PBE+D3(BJ) run on B2NP [Amm2] finished: elastic Debye temperature = 831.1 K
PBEsol run on wurtzite beryllium monoxide [P6_3mc, No. 186], at p = 10 GPa finished: volume = 6.6 Å³/atom [experimental value: BeO (P63mc) at ambient pressure: volume 6.90 Å³/atom (diffraction)]
PBEsol run on anti-NiAs-type rhodium monoboride finished: resistivity at 300 K = 7.5 μΩ cm
r2SCAN run on Cu2PSe4 [I-42m, No. 121] finished: formation energy = -0.18 eV/atom
PBEsol run on (001) rocksalt scandium monobismuthide surface [Fm-3m, No. 225], 11.9-Å-thick slab finished: work function = 4.25 eV
r2SCAN run on Na2LiAlF6 [Fm-3m, No. 225] finished: shear modulus = 41 GPa, Young's modulus = 102 GPa
LDA+SOC run on zinc-blende CdSe [F-43m], at 2 GPa finished: volume = 26.5 Å³/atom [experimental value: CdSe (P63mc) at ambient pressure: volume 28.05 Å³/atom (diffraction)]
r2SCAN run on CoRh2Zn [Fm-3m, No. 225] finished: density = 10.40 g/cm³, cohesive energy = 4.48 eV/atom, states at Fermi level = 0.796 per eV per atom
r2SCAN run on CsCuF4 [P-62m] finished: formation energy = -2.21 eV/atom
PBEsol+DMFT at 600 K with a fixed double counting run on MnPdAs [P-62m, No. 189], double counting: fixed, kelvin: 600 finished: magnetic ions' share of the states at the poorer edge of the gap by DMFT, taken as 0 if there is no gap or a wide band sets it = 0.0 %
MACE-MPA-0 (machine-learned potential) run on Tl3TaO4 [I-43m, No. 217] finished: formation energy = -1.67 eV/atom
r2SCAN run on AlB2-type LuB2 [P6/mmm] finished: resistivity from phonons at 300 K (in the basal plane) = 10.15 μΩ cm, resistivity from phonons at 300 K (along c) = 10.39 μΩ cm, electron-phonon coupling constant λ = 0.371, electrons' mean free path at 300 K = 11.96 nm
HSE03 run on (10-10) 4H-carborundum surface, 5.3 Å film with H-terminated surfaces finished: surface ionization energy = 5.62 eV
r2SCAN run on Tb5Ni2Pb [I4/mcm], interstitial H (remark: 4f moments left out) finished: binding energy of one added H atom = 1.17 eV, volume that one added H atom takes up = 0.4 Å³, change of the cell's net moment with one H atom added = -0.93 μB
r2SCAN run on Na4BiAlO6 [C2, No. 5] finished: shear modulus = 64.1 GPa, Young's modulus = 157 GPa
PBEsol run on VSe (vanadium(II) selenide) [P6_3/mmc, No. 194], keeping the VP lattice finished: mean distance to the nearest neighbour = 2.369 Å, mean distance from the Se site to its 6 nearest neighbours = 2.369 Å
HSE06+D3 run on YSbBr6 [R3, No. 146] finished: formation energy = -1.35 eV/atom
DD-r2SCANH with spin-orbit coupling run on CsLiMoO4 (caesium lithium molybdate) [I-4, No. 82] finished: calculated band gap = 8.29 eV [experimental value: CsLiMoO4 (F-43m): optical gap 4.2 eV (single crystal, optical absorption edge)]
r2SCAN+U run on LiNiAsO4 [Imma, No. 74] finished: density = 5.03 g/cm³
r2SCAN+rVV10 run on Na2Ti2TeO8 [C2/m] finished: density = 4.01 g/cm³, energy above competing phases = 28 meV/atom, cohesive energy = 5.30 eV/atom
PBE run on L10 NiPt finished: density = 15.71 g/cm³, energy above competing phases = -27 meV/atom, cohesive energy = 5.24 eV/atom, states at Fermi level = 1.47 per eV per atom
r2SCAN run on TiP-type zirconium monoarsenide [P6_3/mmc, No. 194] finished: plasma energy in r2SCAN = 2.95 eV, resistivity at 300 K of a square wire 8 nm wide in r2SCAN = 55.4 μΩ cm, phonon-limited resistivity at 77 K by Ziman's formula in r2SCAN = 5.30 μΩ cm, rise of the phonon-limited resistivity with temperature at 300 K in r2SCAN = 0.37 % per K, Drude lifetime of the electrons at 300 K in r2SCAN = 15.2 fs, ratio of the highest to the lowest resistivity by direction in r2SCAN = 1.61
r2SCAN+rVV10 run on NaCoP2S6 [P312, No. 149] finished: volume = 20.2 Å³/atom
MACE-MPA-0 (machine-learned potential) run on B2NAs [R3m], on the lattice of B2NP finished: lowest optical phonon at the zone centre (negative if imaginary) = 254.9 cm⁻¹
r2SCAN+rVV10 run on K2SnSe3 [Cmc2_1, No. 36] finished: calculated band gap = 1.17 eV
PBE run on CdZnSeTe [R3m, No. 160] (remark: without LO-TO splitting) finished: highest zone-center phonon = 193 cm-1
PBEsol run on delta-niobium(III) nitride finished: volume = 10.5 Å³/atom [experimental value: volume 10.52 Å³/atom (diffraction)]
PBEsol run on Ru3Ag [P4/mmm, No. 123] finished: elastic constant C33 = 322.4 GPa, elastic constant C44 = 137.9 GPa, Poisson's ratio (Hill average) = 0.298, longitudinal speed of sound in a polycrystal = 5.795 km/s, transverse speed of sound in a polycrystal = 3.108 km/s, elastic Debye temperature = 427.0 K
PBEsol run on MgHgS2 [P-4m2, No. 115], ε_biax = -2% in the (001) plane finished: calculated smallest direct gap = 1.067 eV
PET-OMAD-S (machine-learned potential) run on Sr6N2BiAs [Fm-3m, No. 225] (remark: without LO-TO splitting) finished: highest zone-center phonon = 416 cm-1
PET-OMAD-S (machine-learned potential) run on wulfenite (PbMoO4) [I41/a] finished: bulk modulus = 70 GPa [experimental value: bulk modulus 64 GPa (scheelite type, high-pressure unit-cell compression)]
r2SCAN+U+rVV10 run on MnPO4 (manganese(III) orthophosphate) [C2/c, No. 15] finished: largest atomic moment = 3.35 μB, magnetisation = 0.00 T, lead of parallel spins over the best other order = -5 meV per magnetic atom